Simulation summary

We ran r2SCAN meta-GGA on CaAgZn10 in Pmmm and found that its hull distance is 105 meV/atom, its atomization energy per atom is 1.73 eV/atom, its electronic DOS g(EF) is 0.31 per eV per atom, its bare linear specific-heat coefficient γb is 8.8 mJ/(mol K²) and its calculated density is 6.78 g/cm3.

When NaCuCrS3 in #11 is calculated with r2SCAN meta-GGA, the hull distance is 72 meV/atom, the atomization energy per atom is 3.76 eV/atom, the electronic DOS g(EF) is 0.32 per eV per atom, the bare linear specific-heat coefficient γb is 4.56 mJ/(mol K²) and the calculated density is 3.55 g/cm3.

When Ba6PdPt2Au in #146 is calculated with r2SCAN meta-GGA, the hull distance is 51 meV/atom, the atomization energy per atom is 3.77 eV/atom, the electronic DOS g(EF) is 0.65 per eV per atom, the bare linear specific-heat coefficient γb is 15.3 mJ/(mol K²), the calculated density is 6.23 g/cm3 and the energy of formation including the spin-orbit interaction is -0.624 eV/atom.

We ran PBEsol+DMFT on the (1 0 0) facet of MoRh2Co in #139 (d_slab = 3.8 Å) and found that its Sommerfeld constant is 76.56 mJ/(mol K²).

We ran r2SCAN meta-GGA on LaYMg4 in #216 and found that its hull distance is 15 meV/atom, its atomization energy per atom is 2.61 eV/atom, its electronic DOS g(EF) is 0.99 per eV per atom, its bare linear specific-heat coefficient γb is 13.92 mJ/(mol K²) and its calculated density is 3.31 g/cm3.

We ran r2SCAN meta-GGA on Ca2MnGaSe5 in #36 and found that its hull distance is 75 meV/atom, its atomization energy per atom is 3.92 eV/atom, its electronic DOS g(EF) is 0.19 per eV per atom, its bare linear specific-heat coefficient γb is 4.14 mJ/(mol K²) and its calculated density is 4.60 g/cm3.

We ran r2SCAN meta-GGA on Ca2PdRuO6 in #12 and found that its hull distance is 65 meV/atom, its atomization energy per atom is 5.02 eV/atom, its electronic DOS g(EF) is 0.11 per eV per atom, its bare linear specific-heat coefficient γb is 2.7 mJ/(mol K²) and its calculated density is 5.48 g/cm3.

We ran r2SCAN+rVV10 on Ga3AsTeSe2 in #8 and found that its phonon contribution to the entropy (T = 50 K) is 37.1 J/(mol K), its phonon contribution to the entropy (T = 100 K) is 98.0 J/(mol K), its phonon contribution to the entropy (T = 200 K) is 192.5 J/(mol K), its phonon contribution to the entropy (T = 298 K) is 256.9 J/(mol K), its phonon contribution to the entropy (T = 600 K) is 375.2 J/(mol K) and its phonon contribution to the entropy (T = 1000 K) is 463.4 J/(mol K).

We ran r2SCAN meta-GGA on LiSr2(CN2)I3 in #227 and found that its phonon contribution to the entropy (T = 50 K) is 56.7 J/(mol K), its phonon contribution to the entropy (T = 100 K) is 135.0 J/(mol K), its phonon contribution to the entropy (T = 200 K) is 245.7 J/(mol K), its phonon contribution to the entropy (T = 298 K) is 318.6 J/(mol K), its phonon contribution to the entropy (T = 600 K) is 459.0 J/(mol K) and its phonon contribution to the entropy (T = 1000 K) is 567.0 J/(mol K).

We ran r2SCAN meta-GGA on Rh3Zn in #139 and found that its hull distance is 16 meV/atom, its atomization energy per atom is 4.65 eV/atom, its electronic DOS g(EF) is 0.65 per eV per atom, its bare linear specific-heat coefficient γb is 6.12 mJ/(mol K²) and its calculated density is 11.43 g/cm3.

When anti-Th3P4-type Y4Sb3 is calculated with r2SCAN+rVV10, the CV at 50 K is 74.9 J/(mol K), the CV at 100 K is 135.1 J/(mol K), the CV at 200 K is 163.1 J/(mol K), the CV at 298 K is 169.4 J/(mol K), the CV at 600 K is 173.6 J/(mol K) and the CV at 1000 K is 174.3 J/(mol K).

We ran r2SCAN meta-GGA on Y2Pd3Cu2 in #12 and found that its hull distance is 63 meV/atom, its atomization energy per atom is 4.67 eV/atom, its electronic DOS g(EF) is 0.41 per eV per atom, its bare linear specific-heat coefficient γb is 6.79 mJ/(mol K²) and its calculated density is 8.27 g/cm3.

When Ti6InGa2 in P42/mnm is calculated with r2SCAN meta-GGA, the hull distance is 75 meV/atom, the atomization energy per atom is 4.33 eV/atom, the electronic DOS g(EF) is 0.39 per eV per atom, the bare linear specific-heat coefficient γb is 8.37 mJ/(mol K²) and the calculated density is 5.85 g/cm3.

We ran PET-OMAD-S (machine-learned potential) on ScNbO4 in #12 and found that its softest optical mode frequency at q = 0 (negative if unstable) is 78.26 cm-1, its linear CTE α_avg (300 K) is 2.482 ppm/K, its mode-averaged Grüneisen parameter at T = 300 K is 0.499, its constant-pressure heat capacity at 300 K is 114.30 J/(mol K) and its third-law entropy at 298.15 K is 113.10 J/(mol K).

When CaScCo4 in F-43m is calculated with r2SCAN meta-GGA, the hull distance is 127 meV/atom, the atomization energy per atom is 4.18 eV/atom, the electronic DOS g(EF) is 1.18 per eV per atom, the bare linear specific-heat coefficient γb is 16.62 mJ/(mol K²) and the calculated density is 6.09 g/cm3.

We ran r2SCAN meta-GGA on Ir3S8 in #148 and found that its CV at 50 K is 34 J/(mol K), its CV at 100 K is 103 J/(mol K), its CV at 200 K is 197 J/(mol K), its CV at 298 K is 234 J/(mol K), its CV at 600 K is 263 J/(mol K) and its CV at 1000 K is 271 J/(mol K).

When Ni2NbGa in #194 is calculated with r2SCAN meta-GGA, the hull distance is 0.0 meV/atom, the atomization energy per atom is 5.04 eV/atom, the electronic DOS g(EF) is 0.59 per eV per atom, the bare linear specific-heat coefficient γb is 5.56 mJ/(mol K²) and the calculated density is 8.70 g/cm3. As measured, Ni2NbGa (Heusler, Fm-3m) has a Sommerfeld coefficient of 6.48 mJ/(mol K²).

When Y3Ag2Zn9 in #71 is calculated with r2SCAN meta-GGA, the hull distance is 6 meV/atom, the atomization energy per atom is 2.60 eV/atom, the electronic DOS g(EF) is 0.43 per eV per atom, the bare linear specific-heat coefficient γb is 14.1 mJ/(mol K²) and the calculated density is 7.09 g/cm3.

We ran r2SCAN meta-GGA on Y2Pd5Ga4 in #69 and found that its hull distance is 100 meV/atom, its atomization energy per atom is 4.40 eV/atom, its electronic DOS g(EF) is 0.54 per eV per atom, its bare linear specific-heat coefficient γb is 14.1 mJ/(mol K²) and its calculated density is 8.12 g/cm3.

We ran r2SCAN meta-GGA on Ca3CuAl3Sn2 in #189 and found that its hull distance is 68 meV/atom, its atomization energy per atom is 3.51 eV/atom, its electronic DOS g(EF) is 0.25 per eV per atom, its bare linear specific-heat coefficient γb is 5.40 mJ/(mol K²), its calculated density is 4.09 g/cm3 and its energy of formation including the spin-orbit interaction is -0.462 eV/atom.

We ran r2SCAN meta-GGA on MgPd7As2 in #139 and found that its hull distance is 13 meV/atom, its atomization energy per atom is 4.08 eV/atom, its electronic DOS g(EF) is 0.30 per eV per atom, its bare linear specific-heat coefficient γb is 7.2 mJ/(mol K²) and its calculated density is 9.49 g/cm3.

We ran PBEsol+DMFT on C14 TaCo2 in P63/mmc (+3% uniaxial strain along [11-20]) and found that its Sommerfeld constant is 13.584 mJ/(mol K²).

We ran PBEsol+DMFT on Nb3Si2 in #127 and found that its Sommerfeld constant is 9.865 mJ/(mol K²).

When beta-PbO2 in #136 is calculated with r2SCAN meta-GGA, the 300 K volume is 14.21 A^3/atom, the ρ(300 K) is 9.31 g/cm3, the static bulk modulus is 135 GPa, the bulk modulus B at 0 K is 131 GPa, the bulk modulus B at 300 K is 130 GPa and the heat capacity Cp at 300 K is 61.8 J/(mol K). In experiments on PbO2 (P42/mnm), the volume is 13.88 Å³/atom (diffraction), the density is 9375 kg/m³ (tetragonal, 293 K), the bulk modulus is 175 GPa (rutile type) and the heat capacity is 64.6 J/(mol K) (β, tetragonal, 298 K).